{"compound": "Sr2ScAlO5", "space_group": "Cmc2_1", "method": "r²SCAN", "atomic volume [A^3/atom]": 13.5}
{"compound": "TiTa4W3", "space_group": "P4/mmm", "method": "r²SCAN", "atomic volume [A^3/atom]": 16.9}
{"compound": "Sr4PdCu3", "space_group": "Pmm2", "method": "r²SCAN", "atomic volume [A^3/atom]": 28.1}
{"compound": "Mo8P5", "space_group": "Pm", "method": "r²SCAN", "atomic volume [A^3/atom]": 14.3, "experiment": "volume 14.29 Å³/atom (diffraction)"}
{"compound": "FrRa2Nb3O10", "space_group": "P4/mmm", "method": "r²SCAN", "atomic volume [A^3/atom]": 16.2}
{"compound": "CuPt3", "space_group": "Pmmm", "method": "PBEsol", "atomic volume [A^3/atom]": 14.2}
{"compound": "Cr2Ir", "space_group": "Cmcm", "method": "PET-OMat-S (machine-learned potential)", "atomic volume [A^3/atom]": 12.8}
{"compound": "Pt6CdAg3", "space_group": "Pm", "system": "ε_biax = +0.75% in the (010) plane", "method": "HSE06", "atomic volume [A^3/atom]": 16.1}
{"compound": "Na2Ag2HfTe4", "space_group": "C2/m", "method": "r2SCAN+rVV10", "atomic volume [A^3/atom]": 27.0}
{"compound": "SiAsS", "space_group": "P-1", "system": "uniaxially strained by +2.4% along [100]", "method": "rev-vdW-DF2", "atomic volume [A^3/atom]": 23.3}
{"compound": "C8H7NO2", "space_group": "P2_1", "method": "rVV10", "atomic volume [A^3/atom]": 9.5, "experiment": "volume 9.86 Å³/atom (110 K, diffraction)"}
{"compound": "AuAsTe4", "space_group": "C2/m", "method": "PBEsol", "atomic volume [A^3/atom]": 26.1}
{"compound": "Ni6PtGe", "space_group": "P4/mmm", "method": "r²SCAN", "atomic volume [A^3/atom]": 11.5}
{"compound": "ordered Ga0.5Al0.25In0.25As0.75Sb0.25", "space_group": "Cm", "method": "PET-OMat-S (machine-learned potential)", "atomic volume [A^3/atom]": 26.6}
{"compound": "In2Te2Se", "space_group": "Cc", "method": "r2SCAN+rVV10", "atomic volume [A^3/atom]": 34.0}
{"compound": "Fe2CoPd", "space_group": "I4/mmm", "method": "PBEsol", "atomic volume [A^3/atom]": 12.0}